DFT results

- monoclinic CdO₇S₂ in #4: an optimally tuned hybrid with spin-orbit coupling calculated VBM–CBM gap 8.7 eV
- orthorhombic As₂GeIn₂ in #44: DFT-HSE06 calculated VBM–CBM gap 0.3 eV
- rhombohedral InTe in #160, using the InSe cell parameters: PBE+D3 calculated VBM–CBM gap 0.2 eV; vs experiment: unstrained InTe (I4/mcm): band gap = 0.22 eV (polycrystal, optical absorption)
- orthorhombic BeO₃Si in #72: DFT-r2SCAN calculated VBM–CBM gap 6.4 eV
- tetragonal InNbO₆Ti in #102: evGW0 calculated VBM–CBM gap 4.0 eV
- cubic BrRb in #225, using the RbI cell parameters: HSE06@PBE calculated VBM–CBM gap 5.0 eV; vs experiment: unstrained BrRb (NaCl structure, Fm-3m): band gap = 7.2 eV
- zinc-blende GeSi in #216, -0.8% biaxial strain parallel to (001): B3LYP calculated VBM–CBM gap 1.7 eV; vs experiment: Si0.5Ge0.5 (alloy, amorphous): optical gap = 1.45 eV (film, hydrogenated a-Si,Ge:H, about 50 at.% Ge, glow discharge, Tauc plot)
- monoclinic HgS₄Zn₃ in #6, external pressure of 6 GPa: WC calculated VBM–CBM gap 1.3 eV
- CsCl-type FRb: DFT-r2SCAN calculated VBM–CBM gap 7.3 eV; vs experiment: FRb (Fm-3m): band gap = 10.4 eV
- monoclinic BiCl₂O₂Y in #11: r²SCAN+D4 calculated VBM–CBM gap 4.4 eV
- B2 AlRu, uniaxially strained by -1.6% along [110]: DFT-PBEsol calculated VBM–CBM gap 0.0 eV; vs experiment: unstrained AlRu (Pm-3m): band gap = 0 eV (metallic, no gap)
- Al, external pressure of 3 GPa: DFT-PBE calculated VBM–CBM gap 0.0 eV; vs experiment: Al (Fm-3m) at ambient pressure: band gap = 0 eV (a metal, no gap)
- tetragonal Br₆CdMgRb₂ in #83: DFT-HSE06 calculated VBM–CBM gap 3.2 eV
- orthorhombic IrSiV₂ in #40: DFT-r2SCAN calculated VBM–CBM gap 0.0 eV
- V4Si2O11 in P1: PBE+U calculated VBM–CBM gap 0.8 eV
- tetragonal Cl₂Li₅N in #119: DFT-HSE06 calculated VBM–CBM gap 3.0 eV